First-principles data

SrAl2Se2S2 in Cccm | r2SCAN+rVV10 | computed E_g (direct) 3.90 eV
BaV2TeO8 in P21/c, Te on Ba's site | r2SCAN with HSE06 band edges (remark: From another starting structure this defect rearranged the whole cell, so a lower form exists, its energies are upper limits, and its levels may be wrong) | zero-phonon transition energy for hole capture by the q = +1 defect 2.04 eV | d_FC (hole capture, initial charge state +1) 0.84 eV | average phonon energy for hole capture in charge state +1 75 meV | lower bound on the HR factor for hole capture at charge +1 11.3 | classical nonradiative hole-trapping barrier (defect charge +1 before capture) 0.43 eV | luminescence peak if a centre of charge +1 captures a hole radiatively 1.20 eV
Ca2Zn3Ga4Si in P-4m2 | r2SCAN | real part of the dielectric constant at a wavelength of 633 nm 2.8 | dielectric loss factor ε″ at 633 nm wavelength 25
BaBi2O4 in C2/m | r2SCAN | volumetric mass density 6.83 g/cm3 | energy above the lowest-energy combination of other phases -29 meV per atom | E_coh per atom 4.40 eV/atom
CuAuSe4 in P2_1/m, I on the Se site (ISe), Wyckoff position 2e at (0.65, 0.25, 0.07) | r2SCAN with HSE06 band edges (remark: further charges may be stable) | E(+1/0) - E_VBM 0.47 eV | E_CBM - E(+1/0) 0.02 eV
L21 Ni2HfAl | revPBE | unit cell dimension a 6.132 Å [experiment: a = 6.08 Å]
ZnGaCrO4 in Imma | r2SCAN+U | cell volume per atom 10 A^3/atom
Co8Ir15Zn9 in P3m1, (0001) slab, slab: large | RPBE | E_ad of N using RPBE -0.77 eV | E_ad of O using RPBE 0.14 eV | DFT-RPBE ΔΔE_ads(N − O) -0.91 eV
cubic yttrium oxide, Zn on the Y site (ZnY) | PBE0 (remark: some electrons of Zn_Y(-3) may be the host's own) | metastable E(-2/-3) - E_VBM 5.53 eV
GeSb4Se7 in P-3m1, Sb monovacancy (VSb), crystallographic site 2d, x/a = 1/3, y/b = 2/3, z/c = 0.15 | HSE06 | E(0/-1) - E_VBM 0.00 eV | E_CBM - E(0/-1) 0.39 eV | E(-1/-2) - E_VBM 0.00 eV | E_CBM - E(-1/-2) 0.39 eV | E(-2/-3) - E_VBM 0.00 eV | E_CBM - E(-2/-3) 0.39 eV
2H-molybdenum diselenide in P6_3/mmc, H interstitial defect (H(i)) | r2SCAN+rVV10 with HSE06 band edges (remark: The perfect crystal gains by a distortion that a defect or a carrier set off in another calculation, so it is probably unstable at 0 K, and these numbers are for the undistorted form) | E(+1/0) - E_VBM 0.99 eV | E_CBM - E(+1/0) 0.49 eV
Nb2Ru3Si2 in R3m, conduction electrons | r2SCAN + SOC (remark: The undoped crystal's own electrons and holes change the coefficient by 10 μV/K or more up to 10¹⁸ per cm³ at 300 K, up to 10¹⁹ at 600 K and up to 10²⁰ at 900 K, and the second set's often at heavier doping and lower temperature too. Those values hang on the gap, and on giving electrons and holes the same relaxation time. HSE06 gives these bands a gap of 0.65 eV) | Seebeck coefficient (1e+18 cm⁻³ doping, 600 K) -123 μV/K | Seebeck coefficient (1e+19 cm⁻³ doping, 600 K) -205 μV/K | Seebeck coefficient (1e+20 cm⁻³ doping, 600 K) -151 μV/K | Seebeck coefficient (1e+21 cm⁻³ doping, 600 K) -43 μV/K